Crystal	Space group	System	Functional	Remark	Result	experimental value
KAsS3	P21, No. 4	-	r2SCAN+rVV10	-	Bader partial charge averaged over K sites 0.84 e; Bader partial charge averaged over As sites 0.75 e; Bader partial charge averaged over S sites -0.53 e	-
CrFeAl	I4mm, No. 107	-	r2SCAN	-	ΔH_f -0.01 eV atom⁻¹	-
KTlBeI4	P21/m, No. 11	-	r2SCAN+rVV10	-	Bader partial charge averaged over K sites 0.84 e; Bader partial charge averaged over Tl sites 0.66 e; Bader partial charge averaged over Be sites 1.62 e; Bader partial charge averaged over I sites -0.78 e	-
In6P5As	C2	(100) surface, 12.5 Å film	LDA	doubtful: it includes the strain energy of another functional's geometry	γ_surf 0.77 J m-2	-
Sr4PdPt3As4	C2, No. 5	-	rSCAN	-	density of states within about 0.4 eV of the Fermi energy 0.400 states/eV per atom	-
Sr2IrRhN2	Pmmm, No. 47	-	r2SCAN	-	lowest zone-centre optic mode frequency (negative when imaginary) 69.46 cm^-1	-
ordered MgSe0.2S0.8	I4/mmm, No. 139	electrons	HSE06+SOC	-	max. power factor/τ (T = 300 K) 7.0 ×10¹⁰ W/(m K² s); max. power factor/τ (T = 600 K) 17 ×10¹⁰ W/(m K² s); max. power factor/τ (T = 900 K) 33 ×10¹⁰ W/(m K² s)	-
(NH4)2BiTeF3	P3m1	-	HSE06 with spin-orbit coupling	-	fraction of the CBM spin texture along a single axis (HSE06) 50 %; spin splitting at the bottom of the conduction band with the HSE06 hybrid functional 0.000 meV; E_g (HSE06+SOC) 1.29 eV; HSE06 spin splitting at the valence band maximum 0.000 meV; Δ_SO (HSE06+SOC) 1.431 eV; coefficient of the k-linear term in the valence-band-edge spin splitting calculated with HSE06 0.00 eV Å	-
Sn7S5Se2	R-3m, No. 166	-	PET-OMat-S (machine-learned potential)	-	bulk modulus 53 GPa	-
Ca2AuGa3	Fmmm	-	r2SCAN	-	g(E_F) 0.41 per eV per atom	-
Ni2CoAl	I4/mmm, No. 139	-	r2SCAN	-	hyperbolic window width 0.00 eV; interband ε_2 averaged over 800–2500 nm 36	-
V2FeB2	Immm, No. 71	-	r2SCAN+SOC	-	μ₀M_spin 0.49 T	-
SrAl2Te2Se2	Cccm	-	r2SCAN+rVV10 and r2SCAN	-	strongest infrared line wavenumber 329 cm^-1; highest infrared intensity among the vibrational modes 575 km/mol; total infrared absorption intensity 2051 km/mol; wavenumber of the highest-lying longitudinal polar phonon 384 cm^-1	-
La0.5Y0.5Al0.5In0.5O3/SrHfO3 heterostructure (substrate: NdScO3(001))	-	-	a dielectric-dependent hybrid+SOC	this method failed a lab check: barrier for electrons	E_c(SrHfO3) - E_c(La0.5Y0.5Al0.5In0.5O3) -0.001 eV	-
Na3TbTm2Te6	C2/m, No. 12	-	r2SCAN+rVV10 shifted to the HSE06 gap	4f levels left out	calculated absorption threshold measured from the band-gap energy 1.14 eV; threshold energy for direct absorption of 10 per micrometer 3.03 eV; direct-transition absorption coefficient α(589 nm) 0.00 per μm; ideal solar cell efficiency for a 0.5 μm thick absorber with direct absorption only 3.1 %	-
hexagonal iron germanide	-	-	r2SCAN	the magnetic order is undecided	maximum local moment m_max 2.34 Bohr magnetons; saturation magnetization 0.00 T; spin polarization ratio at the Fermi energy (absolute value) 0.00 %; energy advantage of parallel spin alignment over the best alternative arrangement -1 meV per magnetic atom	ordered moment = 1.7 μB (for Fe, roughly); FeGe (B20, P213): saturation moment per atom = 0.5 μB (bulk, field-saturated helimagnet)
Si2(CN2)N2	Aea2, No. 41	-	HSE06	-	high-frequency dielectric constant 3.28; refraction index 1.81; refractive index anisotropy (Δn) 0.393; sub-gap reflectivity R 0.083; electronic polarisability 9.51 Å³ per formula unit	-
C14H12F2N2O3	P-1, No. 2	-	r2SCAN+SOC	-	VB spin splitting 0.00 meV; valence-band spin-splitting coefficient α 0.00 eV Å; spin-splitting energy ΔE (CB) 0.00 meV; coefficient α of the linear-in-k spin splitting in the conduction band 0.00 eV Å	-
Hf(SO4)2	Pnma	-	r2SCAN	-	average Bader volume per Hf atom 9.8 Å3; average Bader volume per S atom 3.3 Å3; average Bader volume per O atom 13.9 Å3	-
Hf3SnO8	P2, No. 3	-	r2SCAN	-	RMS atomic displacement (Hf, a axis, 298 K) 0.058 Å; rms vibrational amplitude of Hf in the b direction at 298 K 0.061 Å; rms vibrational amplitude of hafnium in the c direction at 298 K 0.058 Å; RMS atomic displacement (Sn, a axis, 298 K) 0.056 Å; rms vibrational amplitude of Sn in the b direction at 298 K 0.058 Å; rms vibrational amplitude of tin in the c direction at 298 K 0.055 Å	-
claudetite II (arsenic trioxide)	P21/c, No. 14	-	r2SCAN+rVV10	-	distance to the convex hull 7 meV atom⁻¹; atomization energy per atom 4.23 eV atom⁻¹; volumetric mass density 4.11 g/cm3	cohesive energy = 4.1007 eV per atom (claudetite, 0 K), density = 4.02 g/cm³ (monoclinic (claudetite II))
scheelite-type strontium molybdate	-	Mo_{i} center, at the chemical potential limit most favorable to the defect	r2SCAN with HSE06 band edges	further charges may be stable	E_form at the VBM (q = +4) -7.22 eV; E_form at the VBM (q = +3) -6.06 eV; E_form at the VBM (q = +2) -3.91 eV; E_form at the VBM (q = 0) 2.97 eV	-
Co4B6O13	I-43m	-	r2SCAN+U shifted to the HSE06 gap	-	static index of refraction (electronic only) 1.76; high-frequency dielectric constant 3.08; index of refraction at 589 nm 1.78; V_d 50; threshold energy for direct absorption of 1 per micrometer 4.85 eV; calculated absorption threshold measured from the band-gap energy 0.09 eV	-
Bi6O8S	R-3, No. 148	-	r2SCAN	-	Pugh's ratio B/G 0.81; P-wave velocity V_P 2.38 km s⁻¹; transverse speed of sound 1.63 km s⁻¹; v_m 1.78 km s⁻¹; Debye temperature 199 K; minimum lattice thermal conductivity 0.45 W/m-K	-
KBaPSe4	Pnma, No. 62	-	r2SCAN and r2SCAN+rVV10	-	ε_s 9.4	-
ZrRh4Zn2Al	P4/mmm, No. 123	-	r2SCAN	-	median phonon energy weighted by contribution to the resistivity at 77 K 16 meV	-
I4/mcm Ni2B (211)/Pbcn Mo2C (111)	-	-	r2SCAN+rVV10	-	ideal work of separation 4.68 J m-2; shortest nearest-neighbour distance across the interface 1.92 Å; ΔΦ (Ni2B relative to Mo2C) 1.19 eV	-
Sr2ZrTiO6	C2/m, No. 12	Ba_{Sr} center, 1 out of 6	r2SCAN	-	length of lattice vector a 9.846 Å; lattice constant b 5.694 Å; unit cell dimension c 5.715 Å; doped-site bond distance d_avg, averaged over the 5 nearest neighbours 2.763 Å; ΔV_atom/V_atom 1.185 %	-
AlInGa2As3Sb	Amm2, No. 38	-	PET-OMat-S+D3(BJ) (machine-learned potential)	-	G_Hill 30.62 GPa; VRH Young's modulus 77.95 GPa; Γ-point frequency of the computational cell's topmost phonon branch 323.5 cm^-1; alloy formation enthalpy from the Amm2 parent compounds In2Ga2As3Sb and Al2Ga2As3Sb 24.28 meV atom⁻¹; polycrystalline Poisson's ratio ν (Hill average) 0.273; Vickers hardness (empirical model) 4.623 GPa	-
Y0.9In0.1TaO4	P2/c, No. 13	random alloy	HSE06	-	calculated SOC-corrected band gap 5.60 eV	-
InP/In0.4375Al0.375Ga0.1875As on InP(001)	-	-	HSE06+SOC	-	E_c(In0.4375Al0.375Ga0.1875As) - E_c(InP) 0.086 eV; E_v(InP) - E_v(In0.4375Al0.375Ga0.1875As) -0.270 eV; calculated band gap E_g of InP 1.384 eV; calculated band gap E_g of In0.4375Al0.375Ga0.1875As 1.199 eV	-
PdAu2F5	C2/m	+2% uniaxial strain along [100]	LDA	doubtful	density of states within about 0.2 eV of the Fermi energy 0.362 states/eV per atom	-